Calculated properties

AlB2-type manganese diboride by LAK → m_spin(Mn) 3.22 Bohr magnetons; vs observed: ordered moment 2.6 μB (for Mn, by neutron diffraction)
Heusler Ru₂MnGa by MS2 → m_spin(Mn) 2.17 Bohr magnetons